Simulation summary

- MgGeP2O8 (space group C2/m): LDA volume 10 Å³ per atom
- YF3 (101) deposited on GdNbO4 (010): r²SCAN+rVV10 with HSE06 band edges (remark: 4f levels left out) valence offset (film less substrate) -2.68 eV, conduction offset (film less substrate) 2.44 eV
- CoGeTe (space group Pbca), Sb dopant on a Te site: r²SCAN with HSE06 band edges transition level above valence band (0/-1) 0.01 eV, transition level below conduction band (0/-1) 0.79 eV
- intermetallic Cu6AlSn (space group Pmm2): r2SCAN interband ε2 (3 eV) 14, interband ε2 (5 eV) 6.6
- intermetallic V5WMn4 (space group P4/mmm): r2SCAN largest spin moment within a sphere 2.70 μB
- Sr4InO5 (strontium indium oxide) (space group I4): r2SCAN nearest neighbours (In–O) 2.14 Å, nearest neighbours (Sr–O) 2.53 Å
- CaInF3 (calcium indium fluoride) (space group R3m): r2SCAN energy of formation -3.2 eV per atom
- intermetallic Ta3Ru5 (space group Cmmm): r2SCAN electrons per atom (filled shells, Ta 5d) 3.7, band centre from the Fermi level (filled shells, Ta 5d) -3.11 eV, electrons per atom (filled shells, Ru 4d) 7.3, band centre from the Fermi level (filled shells, Ru 4d) -2.76 eV
- intermetallic BaInGa3 (space group I-4m2), (001) plane strained biaxially by +3%: r2SCAN lowest optical phonon at the zone centre (negative if imaginary) 52.95 cm⁻¹
- L-SbOF, O vacancy defect, under the most favorable growth conditions for the defect: r²SCAN+rVV10 with HSE06 band edges (remark: further charges may be stable) formation energy with Fermi level at valence band top (charge +2) -2.61 eV, formation energy with Fermi level at valence band top (charge +1) 0.20 eV, formation energy with Fermi level at valence band top (charge 0) 2.00 eV
- Cs2MnV2O6Br2 (space group Cmm2), (010) slab, terminated by MnBr2 over O and, on the other side, terminated by O over Cs: r²SCAN+U mean surface energy 0.33 J/m², filled surface states above valence top 0.15 eV, mean tensile surface stress averaged over directions 0.2 N/m
- FePd4In5 (space group P4/mmm): LDA net moment 0.2 μB per atom
- CaAuGaO4 (space group Pna21): r2SCAN volume 13 Å³ per atom
- BaSn(PO4)2 (space group P-3): r2SCAN field gradient Vzz (Ba) 8.65 ×10²¹ V/m², field gradient's asymmetry (Ba) 0.00, quadrupole coupling size (Ba) 49.4 MHz, highest NQR line (Ba) 24.7 MHz, field gradient Vzz (Sn) -3.32 ×10²¹ V/m², field gradient's asymmetry (Sn) 0.00
- Ca2NiZn3Ge4 (space group P-4m2): r2SCAN density 5.67 g/cm³
- intermetallic Y2Zn17 (space group R-3m), (0001) plane strained biaxially by -1.2%: r2SCAN strain normal to the (0001) plane 0.589 %
- Al2AsSb (space group Pmc21): PBEsol bulk modulus 62 GPa
- CsYCdBr6 (cesium yttrium cadmium bromide) (space group P312): r²SCAN+rVV10 energy above hull 46 meV/atom, cohesive energy 3.45 eV/atom, density 3.80 g/cm³
- Zn2Sn2As3P (space group C2): r²SCAN+rVV10 and r²SCAN (remark: signs depend on the cell's orientation) piezoelectric strain coefficient (d34) -0.5 pC/N, piezoelectric strain coefficient (d36) -0.6 pC/N
- C (space group Fd-3m), N at an interstitial site: HSE06 transition level above valence band (+1/0) 0.72 eV, transition level below conduction band (+1/0) 4.58 eV, transition level above valence band (0/-1) 4.00 eV, transition level below conduction band (0/-1) 1.30 eV
- BaVMo2O8 (space group P-3m1): r²SCAN+U magnetisation 0.17 T
- YIrPtGe2 (yttrium iridium platinum germanide) (space group P4/nmm): r2SCAN states at the Fermi level 0.36 per eV per atom
- intermetallic Mg4CuAu2 (space group R-3m): r2SCAN absorption of a small sphere in water (400 to 700 nm) 16 μm²/μm³, absorption of a small sphere in water (700 to 1350 nm) 2.5 μm²/μm³
- BaSc4Si5O17 (space group P21/m), (010) slab, terminated by half a plane of O over ScO, from the bulk band edges: HSE06 surface electron affinity 2.3 eV
- UAsTe (space group P4/nmm): PBEsol volume 24 Å³ per atom [measured: volume 25.36 Å³/atom (diffraction)]
- Fe3O4 (iron oxide) (space group Imma): HSE06 calculated least direct gap 0.98 eV
- Cs2PbH4 (cesium lead hydride) (space group I4/mmm): PBEsol+SOC volume 23 Å³ per atom
- HfZr2B6 (hafnium zirconium boride) (space group P6/mmm): PBEsol + SOC plasma energy 4.4 eV, root mean square Fermi speed 0.91 ×10⁶ m/s, states of both spins at Fermi level 0.09 per eV per atom, electron phonon coupling lambda 0.12, transport electron phonon coupling 0.12, phonon energy below which half of the transport coupling lies 34 meV
- RhSiTe3 (space group R-3): r²SCAN and r²SCAN+rVV10 highest polar longitudinal frequency 364 cm-1
- CaAsS3 (space group P21/c): r2SCAN electron Frohlich coupling 3.10, electron polaron binding 88 meV, electron polaron mass 3.8 m_e, mean longitudinal polar phonon 27 meV
- H4GeNCl3 (space group R3), in the unit cell of H4SnNCl3: HSE06 calculated band gap 3.8 eV
- Pb2BeSTe2 (space group I4/mmm), under an applied pressure of 4.5 GPa: PBEsol volume 26 Å³ per atom